Simulation summary

formula; symmetry; system; theory; remark; result; experimental value
GaN; P42/mnm; -; r²SCAN; -; highest polar LO phonon frequency 783 cm^-1; GaN (wurtzite, P63mc): zone-centre LO phonon 740 cm⁻¹ (single crystal, 298 K, E1, Raman scattering)
1T-VSeS; P3m1; -; r2SCAN+rVV10; -; "imaginary part of the dielectric constant due to interband transitions at 3 eV 7.4; imaginary part of the dielectric constant due to interband transitions at 5 eV 7.9"; -
CaAu2Si2; I4/mmm; -; r²SCAN; -; "lightness (L*) 71; CIELAB a* 2; b* value -9; CIELAB chroma 9"; -
Ni2O5Tl2; P4/mmm, #123; -; r2SCAN+U; -; absolute value of the spin moment μS at the Ni site (SOC included) 1.34 μB; -
K2ScSbTe4; P2/m; -; PBEsol; doubtful; εs 22.6; -
Hf2SSe5Ti; Cm, #8; at 1.5 GPa; HSE06+D3(BJ); -; mean atomic volume 21.5 Å³ per atom; -
Cr2RhRu; Cm, #8; -; r²SCAN; -; "mean-field ordering temperature 1240 K; Weiss temperature -869 K; magnon bandwidth W 356 meV"; -
GeScZn2; P4/mmm, #123; -; r2SCAN, harmonic; -; "upper limit of the r2SCAN phonon spectrum 285 cm^-1; lowest wavenumber of the cell-doubling phonons calculated with r2SCAN (negative if imaginary) 34 cm^-1; ω_upper/ω_lower of the lowest phonon gap (r2SCAN, 1 if none) 1.2; RMS displacement of Ge along one axis at 0 K (r2SCAN) 0.0426 angstrom; centroid of the Ge-projected phonon DOS calculated with r2SCAN 145 cm^-1; average force constant of the Ge atoms from the r2SCAN meta-GGA 101 N/m"; -
RbUOS2; P21/m; -; r2SCAN+rVV10; -; absolute value of the spin moment μS at the U site (SOC included) 0.74 μB; -
CuIn8La2; P4/mmm, #123; -; r²SCAN; -; "partial DOS of La 5d states at EF per eV and La atom 0.51; partial DOS of La 4f states at EF per eV and La atom 0.13; partial DOS of Cu 3d states at EF per eV and Cu atom 0.11; partial DOS of In 5s states at EF per eV and In atom 0.083; partial DOS of In 5p states at EF per eV and In atom 0.28"; -
cubic BN; -; O–O complex (O_{N}–O_{N}); HSE06; shallow levels aren't counted; "maximum stable defect charge q 2 e; lowest stable net charge 0 e"; -
Sn2Se3; P-3m1; -; r2SCAN+rVV10; metallic, and in good metals electrons carry most of the heat; "electronic thermal conductivity at 300 K from the Wiedemann–Franz law (r2SCAN) 6.0 W/m·K; Pugh's ratio B/G 2.16; longitudinal acoustic velocity 3.18 km s⁻¹; shear wave velocity 1.70 km s⁻¹; mean sound speed 1.90 km s⁻¹; T_Debye 191 K; κL,min 0.42 W/m·K"; -
CsGeHfN3Sc3; Cmcm, #63; -; r²SCAN; -; mean atomic volume 18.4 Å³ per atom; -
Li4SrCu3F12; Im-3; -; r2SCAN shifted to the HSE06 gap; -; "direct absorption edge (α = 10 μm⁻¹) 7.81 eV; α_dir(589 nm) 0.00 per μm; maximum theoretical PV efficiency for a 0.5-micrometer-thick absorber (direct absorption only) 0.0 %"; -
oP10-B4Cr; -; dilute Cu solute; r²SCAN; it replaces Cr; "enthalpy of solution at saturation 2.77 eV; volume change 1.5 Å³ per solute atom"; -
BiSe2Sn4Te; P2/m, #10; -; r2SCAN+rVV10; -; "width of the hyperbolic frequency range 0.00 eV; mean interband ε″ (800–2500 nm) 35"; -
S4TiZr; Imma, #74; -; r²SCAN; doubtful: the cell and its end members may not have kept one structure; ΔE_mix vs. Fd-3m TiS2 and Fd-3m ZrS2 14.10 meV/atom; -
GaMn2W; Fm-3m, #225; -; MACE-MPA-0 (machine-learned potential); -; lowest zone-center optical phonon frequency (negative if imaginary) 171.8 cm^-1; -
B2 GaRh; -; holes; HSE06 + spin-orbit coupling; -; "Seebeck coefficient S at T = 300 K and doping concentration 1e+18 cm⁻³ -3 uV/K; Seebeck coefficient S at T = 300 K and doping concentration 1e+19 cm⁻³ -3 uV/K; Seebeck coefficient S at T = 300 K and doping concentration 1e+20 cm⁻³ -3 uV/K; Seebeck coefficient S at T = 300 K and doping concentration 1e+21 cm⁻³ -3 uV/K"; -
Pnma CaTiO3(010) on I-42m Cu2ZnGeS4(001); -; -; r2SCAN+rVV10; -; "work of separation W_sep 0.949 J m⁻²; closest atomic contact across the interface 1.91 angstrom; interface dipole -1.89 eV"; -
Sc2ZnGa2; P4/mbm; -; r²SCAN; -; "width of the hyperbolic frequency range 0.00 eV; mean interband ε″ (800–2500 nm) 30"; -
F4Mn3O2; P-1, #2; -; r2SCAN+U; -; "average Bader volume of Mn 8.7 Å3; average Bader volume of O 13.6 Å3; average Bader volume of F 12.8 Å3"; -
hexagonal MnPtGa; P63/mmc; -; PBE+D3; in its own antiferromagnetic order; net spin moment 0.00 μB per atom; net moment 1.1 μB/atom (saturated by a field of about 0.5 T along c, from 2 to 50 K, by magnetometry, on a single crystal)
LaSiP3; P21/c; -; r²SCAN; -; "average phonon frequency of the La atoms 104 cm^-1; average phonon frequency of the Si atoms 349 cm^-1; average phonon frequency of the P atoms 272 cm^-1"; -